First-principles data

With DFT (r2SCAN), we obtain for LiGe$_{2}$N$_{3}$ (Cmc2$_{1}$, orthorhombic) (600 K) an a-axis lattice thermal conductivity of a single 100 nm grain of 10 W/mK, a κ$_{L}$ along b in a single 100 nm grain of 12 W/mK and a single-grain lattice thermal conductivity κ$_{l}$ (c axis, 100 nm grain) of 15 W/mK.
With DFT (r2SCAN), we obtain for Hf$_{2}$AuAl intermetallic (Amm2, orthorhombic) an ε$_{1}$ at 633 nm of -0.17 and an ε$_{2}$ at 633 nm of 15.
With r²SCAN+rVV10, corrected for spin-orbit coupling, we obtain for TlTaS3 (Pnma) a ΔH$_{f}$ of -0.93 eV/atom.
With DFT (r2SCAN), we obtain for Au$_{6}$ZnSb (gold zinc antimonide) (C2/m, monoclinic) an interband ε$_{2}$ at 0.5 eV of 66, an interband ε$_{2}$ at 0.75 eV of 76, an interband ε$_{2}$ at 1 eV of 58, an interband ε$_{2}$ at 1.25 eV of 41, an interband ε$_{2}$ at 1.5 eV of 30 and an interband ε$_{2}$ at 2 eV of 17.
Calculations on FeRuIr$_{4}$ intermetallic (Pmmm, orthorhombic) with DFT (r2SCAN) yield a Fe spin moment magnitude (with SOC) of 3.04 Bohr magnetons and a total spin magnetization with SOC of 2.77 μB per formula unit.
With r²SCAN+rVV10 with HSE06 band edges, we obtain for tetragonal InGaP$_{2}$(112) [zincblende (110)] on a cubic SiC$_{2}$N$_{4}$(110) substrate a VBO (InGaP$_{2}$ relative to SiC$_{2}$N$_{4}$) of 1.57 eV and a CBO (InGaP$_{2}$ relative to SiC$_{2}$N$_{4}$) of -2.21 eV.
Calculations on C$_{4}$H$_{7}$NO$_{6}$ (P2$_{1}$/c, monoclinic) with r²SCAN+rVV10 yield an energy separation ΔE to the next valence band of 0.00 eV.
With r²SCAN+rVV10, we obtain for Ba$_{2}$GdInSe$_{5}$ (barium gadolinium indium selenide) (Cmc2$_{1}$, orthorhombic) (300 K) a phonon frequency below which 50% of the heat is carried of 36 cm-1 and a phonon frequency below which 90% of the heat is carried of 89 cm-1.
With DFT (r2SCAN), we obtain for LiPd$_{2}$Sn intermetallic (Fm-3m, cubic) a 11 component of the elastic stiffness tensor in Voigt notation of 131 GPa, a 12 component of the elastic stiffness tensor in Voigt notation of 115 GPa and a 44 component of the elastic stiffness tensor in Voigt notation of 58.5 GPa.
Calculations on Mg$_{2}$Zn$_{2}$SSe$_{3}$ (P-42$_{1}$m, tetragonal) (superlattice with 2/2 periodicity) with DFT (PBEsol) yield a calculated E$_{g}$ of 1.92 eV.
Calculations on Th$_{2}$TiWN$_{6}$ (thorium titanium tungsten nitride) (R3, rhombohedral) with hybrid DFT (HSE06) yield a calculated smallest valence-to-conduction band separation at the same k-point of 2.58 eV.
With DFT (LDA), we obtain for PuGa$_{2}$ intermetallic (P6/mmm, hexagonal) (remark: doubtful: it relaxed to a cell whose proportions differ from the given one's by over 8%) a ΔH$_{f}$ of -0.45 eV/atom. Experimentally, it has a formation enthalpy of -189.9 kJ/mol, or -0.6562 eV/atom (solution calorimetry).
Calculations on orthorhombic Ca$_{2}$Sn (600 K) with DFT (r2SCAN) yield a κ$_{ph}$ ∥ a of 0.72 W/mK, a lattice thermal conductivity along [010] of 0.88 W/mK and a LTC along the c-axis of 0.78 W/mK.
With PET-MAD-S 1.6 (machine-learned potential), we obtain for TiSi3C4 (P3m1) a lowest zone-center optical phonon frequency (negative if imaginary) of 137.6 cm-1.
With HSE06 with spin–orbit coupling, we obtain for NaZn4As3 (R-3m) an undoped electrical conductivity over relaxation time at 600 K of 0.013 ×10¹⁸ per Ω m s and an undoped electrical conductivity over relaxation time at 900 K of 0.21 ×10¹⁸ per Ω m s.
With DFT (r2SCAN), we obtain for PaOsPO (P4/nmm, tetragonal) a distance to the convex hull of 0.0 meV atom⁻¹, a cohesive energy per atom of 7.19 eV/atom, a density ρ of 12.87 g/cm3 and a formation energy with SOC of -2.014 eV/atom.
Calculations on HfTiAu$_{2}$ intermetallic (C2/m, monoclinic) ([100] axis strained uniaxially by +2.4%) with hybrid DFT (HSE06) yield a calculated E$_{g}$ of 0.00 eV.
With DFT (r2SCAN), we obtain for Ba$_{2}$CePaO$_{6}$ (barium cerium protactinium oxide) (Fm-3m, cubic) a Bader partial charge averaged over Ba sites of 1.60 e, a Bader partial charge averaged over Ce sites of 2.08 e, a Bader partial charge averaged over Pa sites of 2.88 e and a Bader partial charge averaged over O sites of -1.36 e.
With r²SCAN+rVV10, we obtain for Y$_{4}$PtAsTe$_{2}$ (P2/m, monoclinic) a 11 component of the elastic stiffness tensor in Voigt notation of 110 GPa, a 12 component of the elastic stiffness tensor in Voigt notation of 42.3 GPa, a 13 component of the elastic stiffness tensor in Voigt notation of 54.1 GPa, a 22 component of the elastic stiffness tensor in Voigt notation of 125 GPa, a 23 component of the elastic stiffness tensor in Voigt notation of 51.8 GPa and a 33 component of the elastic stiffness tensor in Voigt notation of 104 GPa.
Calculations on Ti$_{3}$Mn intermetallic (Immm, orthorhombic) with PBEsol+DMFT at 600 K with a fixed double counting yield a proportion of states on the magnetic ions at the poorer edge of the DMFT band gap, defined as 0 if the gap is absent or set by a broad band of 0.00 %.
With DFT (r2SCAN), we obtain for RbLiThO3 (Cmcm) a Rb 4p electron count per atom (filled states) of 5.9, an occupied Rb 4p band centre relative to the VBM of -9.87 eV, a Th 6d electron count per atom (filled states) of 1.5, an occupied Th 6d band centre relative to the VBM of -2.23 eV, a Th 5f electron count per atom (filled states) of 0.7 and an occupied Th 5f band centre relative to the VBM of -1.07 eV.
Calculations on Cs$_{2}$U$_{2}$S$_{5}$ (cesium uranium sulfide) (Cmce, orthorhombic) with r²SCAN+rVV10 yield a volume of 27.4 Å³/atom.
With PET-OMAD-S (machine-learned potential), we obtain for Si$_{3}$CSn$_{2}$ (Imm2, orthorhombic) (+1.5% biaxial (100) strain at constant perpendicular cell length) an energy difference ΔE with respect to the unstrained lattice of 5.573 meV atom⁻¹ and a mean in-plane stress σ$_{∥}$ (positive = tensile) of 2.841 GPa.
With DFT (r2SCAN), we obtain for the (14-50) face of Y$_{3}$IrO$_{6}$ (yttrium iridium oxide) (R-3, rhombohedral) (YO$_{2}$ termination above YIrO$_{2}$, from the bulk band edges) a surface EA of 1.11 eV.
With r²SCANh, we obtain for V3MoO6 (R3) a volume of 10.4 Å³/atom.
Calculations on hexagonal Ta$_{2}$AlC(0001)/cubic PbSe(100) with r²SCAN+rVV10 yield a d$_{min}$ (film–substrate) of 2.58 Å.
Calculations on Ta3Mn4Ga (P4/mmm) with DFT (r2SCAN) yield a logarithmic volume derivative of the magnetic moment of 1.03 and a bulk modulus of elasticity of 171 GPa.
With DFT (r2SCAN), we obtain for YMnGa intermetallic (P-62m, hexagonal) (remark: the magnetic order is undecided) a net spin moment of 0.00 μB/atom.
Calculations on Pd$_{6}$Ag$_{5}$Bi intermetallic (Immm, orthorhombic) with DFT (r2SCAN) yield a Bi 6p electron count per atom (filled states) of 3.1 and a band center ε_6p − E$_{F}$ of occupied Bi states of -4.43 eV.
Calculations on CuN$_{4}$H$_{12}$I$_{4}$ (C2/m, monoclinic) with r²SCAN+U+rVV10 yield a distance to the convex hull of 65 meV atom⁻¹, a density ρ of 3.38 g/cm3 and a formation energy with SOC of -0.395 eV/atom.
Calculations on Ag$_{2}$Te$_{3}$ (silver telluride) (Fdd2, orthorhombic) (strained +5.4% in shear between [001] and [100]) with DFT (PBEsol) yield a DOS within ~0.2 eV of E$_{F}$ of 0.137 states/eV per atom, an energy difference ΔE with respect to the unstrained lattice of 4.275 meV atom⁻¹ and a τ of 0.857 GPa.
With r²SCAN with HSE06 band edges, we obtain for Y substituting for Ca in PbCl2-type CaF$_{2}$ a zero-phonon transition energy for hole capture by the q = 0 defect of 9.17 eV, a lattice relaxation energy for hole capture by the 0 charge state of 2.14 eV, an average phonon energy for hole capture in charge state 0 of 41 meV, a lower limit of the Huang-Rhys parameter for hole capture at q = 0 of 51.9, a classical hole capture barrier from the configuration coordinate diagram (initial charge 0) of 5.77 eV and a peak emission energy E$_{em}$ for hole capture at charge 0 (if radiative) of 7.03 eV.